At the PBE level, CaNd3ON3 (P4/mmm) (temperature: 600, doping: 20) shows a two-signed Seebeck coefficient S (T = 600 K) of 0 uV/K and a hole power factor ratio, most favourable axis to randomly oriented grains of 1.41.
At the PBE level, MoAu3 (Fm-3m) (remark: not the ground state; doubtful: the cell and its end members may not have kept one structure) shows a ΔE_mix vs. Im-3m Mo and Im-3m Au of 368.7 meV per atom.
At the PBE+D3(BJ) level, an atomically thin sheet of InTaS2Se2 (Pm) (2 layers) shows a cleavage energy Ecl of 0.40 J/m^2.
At the at 0 K, r2SCAN level, NaTaSi2O7·3H2O (P1) shows a largest component of the clamped Pockels tensor of 22.66 pm/V, a max. n³r^S of 122.5 pm/V and a maximum clamped electro-optic figure of merit n³r/ε (ε along the field) of 8.98 pm/V.
At the PBE level, CaPdF6 (R-3) shows a static relative permittivity of 5.4.
At the PBEsol level, PaSb (Fm-3m) shows a density ρ of 10.38 g/cm³ and an electronic density of states at the Fermi level N(EF) of 1.48 per eV per atom.
At the PBE0 level, Mg(NO3)2 (Pa-3) shows a mean atomic volume of 12.2 Å3/atom.
According to r²SCAN, Ti2Be3Ge (R-3m) has a density ρ of 4.53 g/cm³, a decomposition energy ΔEd (compound minus competing phases) of 71 meV per atom and an electronic density of states at the Fermi level N(EF) of 0.36 per eV per atom.
At the PBEsol level, wurtzite magnesium selenide (P63mc) (+1% biaxial strain in the (0001) plane) shows an effective mass of electrons of 0.19 mₑ.
According to r²SCAN, SrPd2P2 (P4/mmm) has a density ρ of 6.73 g/cm³, a decomposition energy ΔEd (compound minus competing phases) of 21 meV per atom, a cohesion energy of 4.24 eV atom⁻¹ and an electronic density of states at the Fermi level N(EF) of 0.33 per eV per atom.
According to r²SCAN, KMnRhS3 (R3m) has an energy change from FM to the most stable non-FM ordering of -161 meV per magnetic atom.
At the r2SCAN+U level, KLi2FeF6 (R3) shows a density ρ of 3.00 g/cm³ and a decomposition energy ΔEd (compound minus competing phases) of 59 meV per atom.
According to HSE06, SrAg2S2 (I41/amd) has a calculated smallest direct gap of 2.96 eV.
Measurements on BeO (P63mc) find a bulk modulus of 240 GPa. At the r2SCAN, Reuss's bound at 300 K level, beryllium monoxide (P42/mnm) shows a bulk modulus in the Reuss approximation at T = 300 K from the r2SCAN meta-GGA of 202 GPa.
At the r²SCAN level, CoRuF8 (C2/m) shows a total magnetic moment per atom of 0.50 μ_B/atom.
At the PBEsol level, ruthenia (P42/mnm) (+1.5% uniaxial strain along [110]) shows a λ of 1.573 and an electron mean free path (EMFP) at 300 K of 4.123 nm.
According to r²SCAN, La6Pt3Cd2As7 (R3m) has a density ρ of 8.06 g/cm³, a decomposition energy ΔEd (compound minus competing phases) of 30 meV per atom, a cohesion energy of 4.86 eV atom⁻¹ and an electronic density of states at the Fermi level N(EF) of 0.24 per eV per atom.
In experiments on HfTiO4 (orthorhombic, Pbcn), the optical gap is 3.42 eV (film, annealed, indirect allowed transition, XPS Hf:Ti 0.38:0.62, optical absorption). According to PBEsol0, HfTiO4 (P2/c) has a calculated Eg of 5.56 eV.
At the r2SCAN with independent particles and HSE06's gap level, rock-salt SrTe (Fm-3m) shows an independent-particle electronic dielectric constant of 5.30, a variation of the optical absorption onset with polarisation of 0.00 eV, a theoretical maximum solar cell efficiency for a film 500 nm thick of 1.6 % and an α(589 nm) of 0.00 per μm.
In the lab, YS (Fm-3m) shows a Poisson's ratio of 0.284 (NaCl type, polycrystal), a longitudinal speed of sound of 5.79 km/s (from the elastic constants, on a single crystal), a transverse speed of sound of 3.18 km/s (from the elastic constants, on a single crystal) and a Debye temperature of 370 K (from elastic constants, calculated from measured sound velocities, sound velocity). According to PBEsol, NaCl-type yttrium monosulphide has a Poisson's ratio from the Hill-averaged bulk and shear moduli of 0.302, an aggregate compressional wave velocity VP of 5.829 km s⁻¹, a speed of sound (shear waves, polycrystal) of 3.102 km s⁻¹ and a Debye temperature derived from elastic moduli of 378.2 K.
Experimentally, WIr (Pmma) has a volume of 14.78 Å³/atom (diffraction). According to PBE, B19 WIr (Pmma) has a mean atomic volume of 15.2 Å3/atom.
According to LDA, the neutral Cl vacancy in rock-salt silver monochloride (Fm-3m) (32-atom cell, Ag-rich) has a defect formation energy of 0.56 eV.
According to PBEsol, wurtzite carborundum (+3% biaxial strain in the (0001) plane, other dimensions held) has an average distance from each atom to its closest neighbor of 1.911 Å, a minimum first-shell coordination distance d_min of Si of 1.911 Å and a longest Si bond length in the first coordination shell of 1.929 Å.
At the r2SCAN+rVV10 level, thallium hexafluoroaluminate (001) (I4/m) shows a surface energy of 0.39 J/m^2.
According to PBEsol, Sn3PbSe4 (Pm-3m) has a density ρ of 6.811 g/cm³, an average distance from each atom to its closest neighbor of 2.992 Å, a unit-cell edge length a of 5.985 Å, a mean separation ⟨d⟩ between lead and its 6 closest neighbors of 2.992 Å and a mean separation ⟨d⟩ between tin and its 6 closest neighbors of 2.992 Å.
At the r²SCAN level, RhAuSnBi3 (Cm) shows a density ρ of 11.36 g/cm³, a cohesion energy of 3.22 eV atom⁻¹ and an electronic density of states at the Fermi level N(EF) of 0.49 per eV per atom.
When TaN (P-6m2) is measured, the volume is 10.78 Å³/atom (diffraction). At the r²SCAN level, theta-tantalum(III) nitride shows a mean atomic volume of 10.8 Å3/atom.
At the PBEsol level, Mo2P3 (P-6m2) shows a mean linear thermal expansion coefficient at 300 K (full QHA, PBEsol) of 4.5 ppm/K and a proportion of the expansion from γ > 0 modes offset by γ < 0 modes at 300 K in PBEsol of 1 %.
According to the Bethe-Salpeter equation (on r2SCAN's bands), BaSn(BO3)F (Pm) has a S1 exciton binding energy (BSE) of 0.703 eV, an energy separation from S1 to the first bright excitonic state of 0.000 meV, a splitting between the lowest singlet and the first non-dark singlet of 0.000 meV, a total oscillator strength of the lowest bright exciton of 1.25 per nm³, a first bright exciton's oscillator strength in its most strongly absorbed polarisation of 3.7 per nm³ and an E(S1) − E(T1) of 482.8 meV.
At the r²SCAN level, Ba5Bi3 (P63/mcm) shows a mean atomic volume of 45.2 Å3/atom.
At the r²SCAN level, ZrMoN2 (P-6m2) shows a second-order elastic constant C13 of 211.5 GPa, a second-order elastic constant C33 of 432.6 GPa, a second-order elastic constant C44 of 145.7 GPa, a ħω_p (directional average) of 2.789 eV, an in-plane Drude plasma frequency of 3.008 eV and an ωp ∥ c of 2.289 eV.
According to HSE06@PBE, BeZnSe2 (R3m) (+0.5% biaxial strain in the (0001) plane) has a calculated Eg of 3.39 eV.